Calculated properties

formula, symmetry, system, measured, theory, result
alpha-BiB3O6, -, -, band gap = 4.55 eV (single crystal), G0W0 with spin-orbit coupling, theoretical energy gap 5.97 eV
NiPdF4, Cmmm, -, -, r²SCAN, ρ 5.34 g/cc; ΔE vs. competing phases 15 meV per atom; cohesive energy Ec 3.86 eV/atom
NbSeCl3, P2/c, -, -, r2SCAN+D4, ρ 3.63 g/cc; ΔE vs. competing phases -7 meV per atom
rock-salt ZrN, -, at 2.5 GPa, ZrN (Fm-3m) at ambient pressure: volume = 11.99 Å³/atom (diffraction), GGA-PBEsol, V/N 11.7 Å3/atom